Q: What does r2SCAN give for Ti2N (dititanium nitride) in R-3m (at 8 GPa)?
A: The lowest zone-centre optic mode frequency (negative when imaginary) is 234.4 cm^-1.

Task: estimate the PBEsol result for MoN2 (molybdenum dinitride) in P63/mmc (at 5 GPa).
Answer: lowest zone-centre optic mode frequency (negative when imaginary) 162.0 cm^-1, direction-averaged lattice contribution to the thermal conductivity at 300 K 134.3 W/(m K), lattice thermal conductivity perpendicular to the c axis at 300 K 129.1 W/(m K), lattice thermal conductivity κ_L along c at 300 K 144.6 W/(m K) and κ_l,avg (300 K, no isotope scattering) 194.1 W/(m K)

Task: estimate the HSE06+D3 result for ZnAsS3 in C2/m ((001) in-plane biaxial strain of +1.5%).
Answer: lowest zone-centre optic mode frequency (negative when imaginary) 49.48 cm^-1

Task: estimate the HSE06 result for HfCrSi2C4 in P3m1 (on the lattice of HfTaSi2C4).
Answer: lowest zone-centre optic mode frequency (negative when imaginary) 63.70 cm^-1

Task: estimate the PBEsol result for CsKBrI in R3m (+2% uniaxial strain along [0001]).
Answer: lowest zone-centre optic mode frequency (negative when imaginary) 51.92 cm^-1, average high-frequency dielectric constant 2.809, orientationally averaged refractive index in the long-wavelength limit 1.676 and birefringence n_∥ − n_⊥ relative to the optic axis 0.010

Q: What does HSE06 give for TiIrP in F-43m (at 2 GPa)?
A: The lowest zone-centre optic mode frequency (negative when imaginary) is 271.4 cm^-1.

Q: What does SevenNet-l3i5 (machine-learned potential) give for PtAg5 in Cmmm?
A: The lowest zone-centre optic mode frequency (negative when imaginary) is 91.05 cm^-1.

Q: What does r2SCAN+D3(BJ) give for 3R-tungsten disulphide in R3m (at 1.5 GPa)?
A: The lowest zone-centre optic mode frequency (negative when imaginary) is 303.4 cm^-1, the direction-averaged lattice contribution to the thermal conductivity at 300 K is 133.6 W/(m K), the lattice thermal conductivity perpendicular to the c axis at 300 K is 197.1 W/(m K), the lattice thermal conductivity κ_L along c at 300 K is 6.460 W/(m K) and the κ_l,avg (300 K, no isotope scattering) is 187.3 W/(m K).
When WS2 (P63/mmc) at ambient pressure is measured, the thermal conductivity is 53 W/(m K) (bilayer), the thermal conductivity is 124 W/(m K) (in the basal plane, 295 K) and the thermal conductivity is 2.9 W/(m K) (along c, 295 K, frequency-domain thermoreflectance).

Q: What does PBEsol give for HfSeI2 in R3m (remark: doubtful: it relaxed to a cell whose proportions differ from the given one's by over 8%)?
A: The lowest zone-centre optic mode frequency (negative when imaginary) is 79.34 cm^-1, the average high-frequency dielectric constant is 8.531 and the orientationally averaged refractive index in the long-wavelength limit is 2.921.

Task: estimate the r2SCAN result for Sr2CoZnO2Se2 in P3m1 (-1.5% axial strain along [11-20] at fixed cross-section) (remark: not the ground state).
Answer: lowest zone-centre optic mode frequency (negative when imaginary) 59.24 cm^-1

Task: estimate the sX-LDA result for InS (indium monosulfide) in P63/mmc.
Answer: lowest zone-centre optic mode frequency (negative when imaginary) 15.29 cm^-1

Q: What does PET-MAD-S 1.6 (machine-learned potential) give for Mg5BeNiS8 in Immm?
A: The lowest zone-centre optic mode frequency (negative when imaginary) is -217.2 cm^-1.